{"formula": "H6OsSr2", "sg": "Fm-3m, No. 225", "xc": "DFT-HSE06", "average volume per atom [Å3/atom]": 12}
{"formula": "RbReO4", "sg": "I41/a", "case": "+1% biaxial strain in the (100) plane", "xc": "PET-MAD-S 1.6 (machine-learned potential)", "average volume per atom [Å3/atom]": 19}
{"formula": "AsIrLa", "sg": "I41md, No. 109", "xc": "DFT-r2SCAN", "average volume per atom [Å3/atom]": 22}
{"formula": "CoCuRu2W4", "sg": "Amm2, No. 38", "case": "+2% strain applied along the [001] axis", "xc": "MACE-MPA-0 (machine-learned potential)", "average volume per atom [Å3/atom]": 14}
{"formula": "Ba2Cd3Ge4Mg", "sg": "C222, No. 21", "xc": "HISS", "average volume per atom [Å3/atom]": 25}
{"formula": "AuNi2Ti3", "sg": "P-3m1, No. 164", "xc": "DFT-r2SCAN", "average volume per atom [Å3/atom]": 14}
{"formula": "BP", "sg": "P63/mmc, No. 194", "xc": "GFN1-xTB (tight binding)", "average volume per atom [Å3/atom]": 17, "expt.": "BP (F-43m): volume = 11.68 Å³/atom (diffraction)"}
{"formula": "AgTiZr", "sg": "I4mm, No. 107", "xc": "r²SCAN+SOC", "average volume per atom [Å3/atom]": 19}
{"formula": "Br3Dy", "sg": "C2/m, No. 12", "xc": "r²SCAN+rVV10", "average volume per atom [Å3/atom]": 34}
{"formula": "Ru2V3W", "sg": "P4/mmm, No. 123", "xc": "DFT-r2SCAN", "average volume per atom [Å3/atom]": 14}
{"formula": "Al5As2P2Sb", "sg": "I-4m2, No. 119", "xc": "DFT-PBEsol", "average volume per atom [Å3/atom]": 23}
{"formula": "Pd2Pt3Rh3", "sg": "C2/m, No. 12", "xc": "DFT-r2SCAN", "average volume per atom [Å3/atom]": 15}
{"formula": "Ag12Al11BiS12Se12", "sg": "P1, No. 1", "xc": "r²SCANh", "average volume per atom [Å3/atom]": 23}
{"formula": "ordered Ta0.25Nb0.75Mo", "sg": "Pmmm, No. 47", "xc": "DFT-r2SCAN", "average volume per atom [Å3/atom]": 17}
{"formula": "CoNi5Si6", "sg": "Pmm2", "xc": "PET-OMat-S (machine-learned potential)", "average volume per atom [Å3/atom]": 12}
{"formula": "antifluorite Li2Te", "xc": "DFT-HSE06", "average volume per atom [Å3/atom]": 23, "expt.": "volume = 22.93 Å³/atom (diffraction)"}
{"formula": "LuO3Sc", "sg": "Pnma, No. 62", "xc": "DFT-r2SCAN", "average volume per atom [Å3/atom]": 12}
{"formula": "Mn4IrPd3", "sg": "P4mm", "xc": "DFT-r2SCAN", "average volume per atom [Å3/atom]": 15}
{"formula": "FeGeMn2", "sg": "F-43m, No. 216", "xc": "DFT-HSE06", "remark": "doubtful", "average volume per atom [Å3/atom]": 15}
{"formula": "BaNpVO6", "sg": "P312", "xc": "DFT-r2SCAN", "average volume per atom [Å3/atom]": 16}
{"formula": "Fe2Ga3La3", "sg": "C2/m, No. 12", "xc": "DFT-r2SCAN", "average volume per atom [Å3/atom]": 23}
{"formula": "GeIn2S", "sg": "I-42d, No. 122", "xc": "r²SCAN+rVV10", "average volume per atom [Å3/atom]": 27}
{"formula": "Cs2F5KOZr", "sg": "I4mm, No. 107", "xc": "DFT-PBEsol", "average volume per atom [Å3/atom]": 20}
{"formula": "GaRu2Y3", "sg": "P4/mmm, No. 123", "xc": "DFT-r2SCAN", "average volume per atom [Å3/atom]": 21}